DFT results

compound & space group & case & theory & remark & highest zone-center phonon [cm-1] & measured \\
\hline
V₂GaC MAX phase & - & +2.4% [112̄0] uniaxial strain & HSE06 hybrid DFT & without LO-TO splitting & 719 & - \\
zinc-blende SiGe & - & under 4.5 GPa pressure & DFT (PBEsol) & without LO-TO splitting & 427 & Si0.5Ge0.5 (diamond-type random alloy, Fd-3m): highest zone-centre phonon = 490 cm⁻¹ (film, 300 K, Raman scattering) \\
TiNbAu & P4/nmm & +2.4% uniaxial strain along [100], other dimensions held & MACE-MPA-0 (machine-learned potential) & without LO-TO splitting & 217 & - \\
BiGaO3 & Cm & - & DFT-LDA & doubtful; without LO-TO splitting & 639 & - \\
orthorhombic Cr₂ZrSbO₈ & Cmmm, No. 65 & - & r2SCAN+U & has imaginary modes; without LO-TO splitting & 783 & - \\
tetragonal YAgZnAl₂ & I4mm, No. 107 & lattice parameters set to YCuZnAl₂ values & DFT (PBEsol) & without LO-TO splitting & 342 & - \\
trigonal CsNaPH & P3m1, No. 156 & under 2 GPa pressure & DFT (PBEsol) & without LO-TO splitting & 2159 & - \\
tetragonal MgCd₂HgTe₄ & P4̄2m, No. 111 & under 4 GPa pressure & r2SCAN meta-GGA & without LO-TO splitting & 284 & - \\
La2NiZn & Amm2 & at 4.5 GPa & DFT (PBEsol) & without LO-TO splitting & 207 & - \\
Ti4PbSiN2 & P-6m2 & - & HSE06 hybrid DFT & without LO-TO splitting & 573 & - \\
cubic Hg₃BeTe₄ & P4̄3m, No. 215 & - & r2SCAN+rVV10 & without LO-TO splitting & 398 & - \\
K2MgTe2 & Ibam & on the lattice of K2CdTe2 & r2SCAN meta-GGA & without LO-TO splitting & 284 & - \\